{"formula": "hexagonal Ta2Cu3Ge (tantalum copper germanide)", "sg": "P6_3/mmc", "xc": "DFT-r2SCAN", "E_above_hull [meV per atom]": 87, "cohesion energy [eV per atom]": 5.35, "DOS at EF [per eV per atom]": 0.78, "γ_bare [mJ/(mol K²)]": 11.04, "theoretical density [g/cm^3]": 12.57, "formation energy with SOC [eV per atom]": -0.110}
{"formula": "hexagonal MgRhSn intermetallic", "sg": "P-62m", "xc": "DFT-r2SCAN", "E_above_hull [meV per atom]": 46, "cohesion energy [eV per atom]": 3.94, "DOS at EF [per eV per atom]": 0.43, "γ_bare [mJ/(mol K²)]": 3.06, "theoretical density [g/cm^3]": 7.55, "formation energy with SOC [eV per atom]": -0.467}
{"formula": "tetragonal Ca3YPt4 intermetallic", "sg": "I4/mmm", "xc": "DFT-r2SCAN", "E_above_hull [meV per atom]": 30, "cohesion energy [eV per atom]": 5.18, "DOS at EF [per eV per atom]": 0.31, "γ_bare [mJ/(mol K²)]": 5.76, "theoretical density [g/cm^3]": 9.83, "formation energy with SOC [eV per atom]": -0.981}
{"formula": "tetragonal V2Al intermetallic", "sg": "I4/mcm", "xc": "PBEsol+DMFT", "γ [mJ/(mol K²)]": 12.606}
{"formula": "ThCr2Si2-type BaPd2As2", "case": "under an applied pressure of 3 GPa", "xc": "PBEsol+DMFT", "γ [mJ/(mol K²)]": 4.785, "experiment": "BaPd2As2 (I4/mmm): Sommerfeld coefficient 6.1 mJ/(mol K²) (by heat capacity, on single crystals)"}
{"formula": "Y4ScS7", "sg": "Cm", "xc": "DFT-r2SCAN", "E_above_hull [meV per atom]": 9, "cohesion energy [eV per atom]": 5.79, "DOS at EF [per eV per atom]": 0.12, "γ_bare [mJ/(mol K²)]": 3.4, "theoretical density [g/cm^3]": 3.92}
{"formula": "rhombohedral MgTe6O13", "sg": "R-3", "xc": "DFT-r2SCAN", "vibrational entropy S_vib at T = 50 K [J/(mol K)]": 44, "vibrational entropy S_vib at T = 100 K [J/(mol K)]": 132, "vibrational entropy S_vib at T = 200 K [J/(mol K)]": 308, "vibrational entropy S_vib at T = 298 K [J/(mol K)]": 450, "vibrational entropy S_vib at T = 600 K [J/(mol K)]": 754, "vibrational entropy S_vib at T = 1000 K [J/(mol K)]": 996}
{"formula": "monoclinic BiSe2 (bismuth selenide)", "sg": "C2/m", "xc": "r²SCAN+rVV10", "isochoric molar heat capacity at 50 K [J/(mol K)]": 38.1, "isochoric molar heat capacity at 100 K [J/(mol K)]": 59.7, "isochoric molar heat capacity at 200 K [J/(mol K)]": 70.2, "isochoric molar heat capacity at 298 K [J/(mol K)]": 72.6, "isochoric molar heat capacity at 600 K [J/(mol K)]": 74.4, "isochoric molar heat capacity at 1000 K [J/(mol K)]": 74.7}
{"formula": "monoclinic NaVS2F2", "sg": "P2_1/m", "xc": "DFT-r2SCAN", "E_above_hull [meV per atom]": 231, "cohesion energy [eV per atom]": 4.12, "DOS at EF [per eV per atom]": 0.30, "γ_bare [mJ/(mol K²)]": 4.20, "theoretical density [g/cm^3]": 2.86}
{"formula": "orthorhombic Co2ZrSiGe", "sg": "Cmmm", "case": "superlattice period 1 + 1", "xc": "PBEsol+DMFT", "γ [mJ/(mol K²)]": 8.765}
{"formula": "rhombohedral Ca3LaPt8 intermetallic", "sg": "R3m", "xc": "DFT-r2SCAN", "E_above_hull [meV per atom]": 3, "cohesion energy [eV per atom]": 5.70, "DOS at EF [per eV per atom]": 0.83, "γ_bare [mJ/(mol K²)]": 23.5, "theoretical density [g/cm^3]": 13.25, "formation energy with SOC [eV per atom]": -1.042}
{"formula": "B2 TiNi", "sg": "Pm-3m", "xc": "DFT-r2SCAN", "E_above_hull [meV per atom]": 71, "cohesion energy [eV per atom]": 5.00, "DOS at EF [per eV per atom]": 1.23, "γ_bare [mJ/(mol K²)]": 5.80, "theoretical density [g/cm^3]": 6.63, "experiment": "density 6.5 g/cm³ (β)"}
{"formula": "tetragonal BaMgPF", "sg": "P4/nmm", "xc": "PET-OMAD-S (machine-learned potential)", "lowest zone-centre optic mode frequency (negative when imaginary) [cm⁻¹]": 74.13, "directionally averaged linear coefficient of thermal expansion (CTE) at 300 K [ppm/K]": 18.20, "thermodynamic Grüneisen parameter γth at 300 K": 1.470, "Cp at 300 K [J/(mol K)]": 93.96, "entropy S at T = 298.15 K [J/(mol K)]": 122.72}
{"formula": "tetragonal Ba2AuScO4 (barium gold scandium oxide)", "sg": "P4/mmm", "xc": "a learned potential, harmonic, at constant volume, on a structure that the potential relaxed and DFT didn't", "harmonic phonon heat capacity at 298 K calculated with a machine-learned potential [J/(mol K)]": 168.8}
{"formula": "orthorhombic Ba3Pd4Bi4 intermetallic", "sg": "Immm", "xc": "r²SCAN+rVV10", "E_above_hull [meV per atom]": 13, "cohesion energy [eV per atom]": 3.92, "DOS at EF [per eV per atom]": 0.44, "γ_bare [mJ/(mol K²)]": 11.4, "theoretical density [g/cm^3]": 8.74, "formation energy with SOC [eV per atom]": -0.743}
{"formula": "tetragonal Sc2MgNbC (scandium magnesium niobium carbide)", "sg": "P4/mmm", "xc": "DFT-r2SCAN", "E_above_hull [meV per atom]": 93, "cohesion energy [eV per atom]": 5.05, "DOS at EF [per eV per atom]": 0.50, "γ_bare [mJ/(mol K²)]": 5.85, "theoretical density [g/cm^3]": 4.01}